Computed values

At the r2SCAN + spin-orbit coupling level, p-type carriers in CuCoSnS4 in Imma (remark: The undoped crystal's own electrons and holes change the coefficient by 10 μV/K or more up to 10¹⁹ per cm³ at 600 K and up to 10²⁰ at 900 K, and the second set's often at heavier doping and lower temperature too. Those values, of which some even have their sign reversed, hang on the gap, and on giving electrons and holes the same relaxation time. r2SCAN usually makes a gap too narrow) shows a maximum S²σ/τ at 300 K of 18 ×10¹⁰ W/(m K² s), a maximum S²σ/τ at 600 K of 45 ×10¹⁰ W/(m K² s) and a maximum S²σ/τ at 900 K of 59 ×10¹⁰ W/(m K² s).
According to DFT (r2SCAN), CrB-type YSi in Cmcm (+1.6% uniaxial strain along [100], other dimensions held) has a D(E) averaged from about 0.2 eV below to about 0.2 eV above EF of 0.479 states/eV per atom, an average vF of 4.770 10⁵ m/s, a total energy per atom referenced to zero strain of 2.934 meV atom⁻¹ and a tension-positive uniaxial stress of 2.682 GPa.
At the DFT (r2SCAN) level, MgZn2TeO6 in C2/c (remark: without LO-TO splitting) shows a highest optical phonon frequency at Γ of 748 cm-1.
At the r2SCAN+D3(BJ) level, C3H5N3O4 in Cc (at 1.5 GPa) shows a mean atomic volume of 9 Å^3/atom. When C3H5N3O4 (Cc) at ambient pressure is measured, the volume is 9.47 Å³/atom (173 K, diffraction).
At the r2SCAN+U level, Sr4NiRe2O12 in R-3m shows an electron effective mass mn* (density of states) of 5.8 m_e, an effective conduction band density of states (300 K) of 3.5e+20 cm^-3, a CB1–CB2 separation within the CBM spin channel of 0.01 eV, an energy distance to the bottom of the conduction band of opposite spin of 0.03 eV, a mh* of 3.0 m_e and a valence-band density-of-states effective mass of 10 m_e.
According to hybrid DFT (HSE06), Hg3Tl4O2 in C2/m has a calculated band gap in the presence of spin-orbit coupling of 0.00 eV.
At the r2SCAN with HSE06 band edges level, N on S's site in AgZn2InS4 in I-42m shows a full width at half maximum of the emission band at 300 K for electron capture at charge 0 of 0.25 eV.
According to r2SCAN+rVV10, Y2PtSe5 in C2/m has a heat of formation of -1.4 eV atom⁻¹.
At the DFT (PBEsol) level, ScNi2Pb in Fm-3m shows a mean atomic volume of 15 Å^3/atom.
At the r2SCAN+rVV10 with HSE06 band edges level, hexagonal Ti(10-10) on a monoclinic AlNbO4(20-1) substrate (remark: this method failed a lab check: a barrier's change between two metals on one substrate) shows an electron barrier height of 0.18 eV and a hole barrier height of 4.94 eV.
At the r2SCAN+U level, CeBr3 in P63/m shows a per-atom electron population of the occupied Ce(5d) states of 1.6, a per-atom electron population of the occupied Ce(4f) states of 1.2, a centroid of the occupied Ce 4f PDOS (E_VBM = 0) of -0.17 eV, a per-atom electron population of the occupied Br(4p) states of 5.3 and a centroid of the occupied Br 4p PDOS (E_VBM = 0) of -2.15 eV.
According to DFT (r2SCAN), Ta4GaC2P in P-6m2 has an EFG Vzz (P) of -0.30 ×10²¹ V/m² and a P quadrupolar asymmetry parameter ηQ of 0.00.